Computed values

## Y2ScGaN (P4/mmm)
r²SCAN results
energy above hull: 38 meV/atom
cohesive energy: 5.14 eV/atom
states at Fermi level: 0.44 per eV per atom
unenhanced Sommerfeld coefficient: 5.15 mJ/(mol K²)
density: 5.15 g/cm³

## TiAlC2 (P4/mmm, tetragonal)
r²SCAN results
lowest optical phonon at the zone centre (negative if imaginary): 239.4 cm⁻¹
mean linear thermal expansion coefficient at 300 K: 8.356 10⁻⁶/K
thermal expansion coefficient across the c axis at 300 K: 7.106 10⁻⁶/K
thermal expansion coefficient along the c axis at 300 K: 10.86 10⁻⁶/K
mean Grüneisen parameter at 300 K: 1.829
heat capacity at constant pressure at 300 K: 75.80 J/(mol K)

## La5Sc (P-62m, hexagonal)
r²SCAN results
energy above hull: 48 meV/atom
cohesive energy: 3.90 eV/atom
states at Fermi level: 1.83 per eV per atom
unenhanced Sommerfeld coefficient: 25.80 mJ/(mol K²)
density: 5.74 g/cm³

## tetragonal MoO2, (1 0 1) surface, thickness t = 5.2 Å
PBEsol+DMFT results
electronic heat capacity coefficient γ: 1.806 mJ/(mol K²)

## Y2CuS (Cmcm)
r²SCAN results
energy above hull: 0.0 meV/atom
cohesive energy: 5.05 eV/atom
states at Fermi level: 0.50 per eV per atom
unenhanced Sommerfeld coefficient: 4.72 mJ/(mol K²)
density: 5.27 g/cm³

## ordered Sn0.5Si0.5O2 (P2/c, monoclinic)
PET-OMAD-S (machine-learned potential) results
lowest optical phonon at the zone centre (negative if imaginary): 152.3 cm⁻¹
mean linear thermal expansion coefficient at 300 K: 4.669 10⁻⁶/K
mean Grüneisen parameter at 300 K: 1.130
heat capacity at constant pressure at 300 K: 50.40 J/(mol K)
entropy at 298.15 K: 39.90 J/(mol K)

## Zn2Sn (Imm2, orthorhombic)
r²SCAN results
energy above hull: 94 meV/atom
cohesive energy: 1.97 eV/atom
states at Fermi level: 0.27 per eV per atom
unenhanced Sommerfeld coefficient: 1.89 mJ/(mol K²)
density: 7.09 g/cm³
formation energy with spin-orbit coupling: 0.095 eV/atom

## Hf3PTe3 (I4_132, cubic)
r²SCAN results
energy above hull: 0.0 meV/atom
cohesive energy: 5.27 eV/atom
states at Fermi level: 0.20 per eV per atom
unenhanced Sommerfeld coefficient: 3.22 mJ/(mol K²)
density: 9.16 g/cm³
formation energy with spin-orbit coupling: -1.082 eV/atom

## La4PCl5 (C2/m, monoclinic)
r²SCAN+rVV10 results
energy above hull: 27 meV/atom
cohesive energy: 5.03 eV/atom
states at Fermi level: 0.37 per eV per atom
unenhanced Sommerfeld coefficient: 8.7 mJ/(mol K²)
density: 4.28 g/cm³

## Ti4SnS8 (R-3m, rhombohedral)
r²SCAN results
energy above hull: 15 meV/atom
cohesive energy: 4.89 eV/atom
states at Fermi level: 0.47 per eV per atom
unenhanced Sommerfeld coefficient: 14.3 mJ/(mol K²)
density: 3.39 g/cm³
formation energy with spin-orbit coupling: -1.382 eV/atom

## MgPd4Sn2 (R-3m)
r²SCAN results
energy above hull: 86 meV/atom
cohesive energy: 4.04 eV/atom
states at Fermi level: 0.43 per eV per atom
unenhanced Sommerfeld coefficient: 7.00 mJ/(mol K²)
density: 9.08 g/cm³
formation energy with spin-orbit coupling: -0.514 eV/atom

## a-Ge26Sb35Se39
r²SCAN+rVV10 results
remark: a learned potential made the glass
vibrational entropy at 300 K: 5.14 k_B per atom
zero-point energy: 23.9 meV/atom

## Ho2Ti3Si4 (P4_12_12, tetragonal)
r²SCAN results
energy above hull: 0.0 meV/atom
states at Fermi level: 0.61 per eV per atom
unenhanced Sommerfeld coefficient: 12.96 mJ/(mol K²)
density: 6.11 g/cm³
net moment without 4f moments: 1.3 μB per formula unit

## ZrTe2 (P2_1/m, monoclinic)
r²SCAN results
lowest optical phonon at the zone centre (negative if imaginary): 66.78 cm⁻¹
mean linear thermal expansion coefficient at 300 K: 10.23 10⁻⁶/K
mean Grüneisen parameter at 300 K: 1.117
heat capacity at constant pressure at 300 K: 73.38 J/(mol K)
entropy at 298.15 K: 124.47 J/(mol K)
lab value: ZrTe2 (P-3m1): heat capacity 74.1 J/(mol K) (298.15 K, low-temperature calorimetry), standard entropy 124.2 J/(mol K) (298.15 K, low-temperature calorimetry)

## Pt2ZnGa3 (Pmc2_1, orthorhombic)
r²SCAN results
energy above hull: 48 meV/atom
cohesive energy: 4.11 eV/atom
states at Fermi level: 0.19 per eV per atom
unenhanced Sommerfeld coefficient: 2.64 mJ/(mol K²)
density: 11.9 g/cm³
formation energy with spin-orbit coupling: -0.534 eV/atom

## Sr2Au3InGe4 (P-4m2)
r²SCAN results
energy above hull: 29 meV/atom
cohesive energy: 3.67 eV/atom
states at Fermi level: 0.26 per eV per atom
unenhanced Sommerfeld coefficient: 6.1 mJ/(mol K²)
density: 8.79 g/cm³
formation energy with spin-orbit coupling: -0.509 eV/atom